Computed values

Nb2AsP (space group P-6m2, hexagonal) by DFT-PBEsol => N(E) within ~0.2 eV of E_F 0.224 states/eV per atom, average Fermi velocity 3.127 10⁵ m/s, Voigt–Reuss–Hill shear modulus 114.7 GPa, isotropic Young's modulus in the Voigt–Reuss–Hill (VRH) scheme 285.4 GPa, C11 263.0 GPa, C12 107.6 GPa
half-Heusler PdMgSb (space group F-43m, cubic) by DFT (LDA) => N(E) within ~0.2 eV of E_F 0.399 states/eV per atom, average Fermi velocity 8.337 10⁵ m/s
fcc Au, +1% biaxial strain in the (001) plane by DFT-PBE => N(E) within ~0.2 eV of E_F 0.285 states/eV per atom, average Fermi velocity 13.66 10⁵ m/s, direction-averaged Drude plasma frequency 8.776 eV, intraband plasma frequency ω_p (E ∥ ab) 8.778 eV, c-axis Drude plasma frequency 8.770 eV, bulk resistivity × MFP, directional mean 8.813 10⁻¹⁶ Ω m² [measured: unstrained Au (Fm-3m): plasma energy 9 eV, plasma energy 9.03 eV (Drude fit by eye to infrared optical constants), plasma energy 8.6 eV (Drude model)]
Cu (space group Fm-3m), -0.8% biaxial strain in the (001) plane by rVV10 => N(E) within ~0.2 eV of E_F 0.305 states/eV per atom, average Fermi velocity 10.91 10⁵ m/s, direction-averaged Drude plasma frequency 8.891 eV, intraband plasma frequency ω_p (E ∥ ab) 8.886 eV, c-axis Drude plasma frequency 8.903 eV, bulk resistivity × MFP, directional mean 6.808 10⁻¹⁶ Ω m² [measured: unstrained Cu (Fm-3m): plasma energy 9.3 eV (bulk), plasma energy 8.76 eV (Drude fit to optical data), plasma energy 8.9 eV]
LaGa2 (space group P6/mmm) by PW91 => N(E) within ~0.2 eV of E_F 0.539 states/eV per atom, average Fermi velocity 4.670 10⁵ m/s
α-Sc, at 3 GPa by DFT-r2SCAN => N(E) within ~0.2 eV of E_F 1.829 states/eV per atom, average Fermi velocity 2.485 10⁵ m/s, direction-averaged Drude plasma frequency 3.967 eV, intraband plasma frequency ω_p (E ∥ ab) 3.205 eV, c-axis Drude plasma frequency 5.163 eV, bulk resistivity × MFP, directional mean 8.836 10⁻¹⁶ Ω m²
RhCu (space group P-3m1, trigonal) by WC+SOC => N(E) within ~0.2 eV of E_F 1.084 states/eV per atom, average Fermi velocity 3.353 10⁵ m/s
NiCu5 (space group P4/mmm) by DFT-PBEsol => N(E) within ~0.2 eV of E_F 0.466 states/eV per atom
Nb2TaTi (space group P4mm, tetragonal) by DFT-r2SCAN => N(E) within ~0.2 eV of E_F 1.542 states/eV per atom, average Fermi velocity 3.971 10⁵ m/s, direction-averaged Drude plasma frequency 6.785 eV, intraband plasma frequency ω_p (E ∥ ab) 7.119 eV, c-axis Drude plasma frequency 6.063 eV, bulk resistivity × MFP, directional mean 5.103 10⁻¹⁶ Ω m²
B2NSb (space group R3m, rhombohedral) by WC => N(E) within ~0.2 eV of E_F 0.199 states/eV per atom, average Fermi velocity 4.595 10⁵ m/s
Sn3Au (space group Pm-3m, cubic) by DFT-r2SCAN (remark: doubtful) => N(E) within ~0.2 eV of E_F 0.345 states/eV per atom
L12 InPt3 by DFT-PBEsol => N(E) within ~0.2 eV of E_F 0.742 states/eV per atom, average Fermi velocity 3.897 10⁵ m/s, direction-averaged Drude plasma frequency 4.946 eV, bulk resistivity × MFP, directional mean 9.392 10⁻¹⁶ Ω m²
FeB-type LaSi(010) (space group Pnma, orthorhombic), 7.9 Å film by DFT (LDA) => N(E) within ~0.2 eV of E_F 0.794 states/eV per atom
Cu3SbTe4 (space group P-43m, cubic) by DFT-PBEsol => N(E) within ~0.2 eV of E_F 0.539 states/eV per atom, Voigt–Reuss–Hill shear modulus 21.81 GPa, isotropic Young's modulus in the Voigt–Reuss–Hill (VRH) scheme 57.55 GPa, C11 79.51 GPa, C12 39.81 GPa, C44 23.23 GPa
A15 Cr3Si by DFT (LDA) => N(E) within ~0.2 eV of E_F 0.664 states/eV per atom
AlAu2Li (space group Fm-3m, cubic) by DFT-r2SCAN => N(E) within ~0.2 eV of E_F 0.237 states/eV per atom, average Fermi velocity 13.58 10⁵ m/s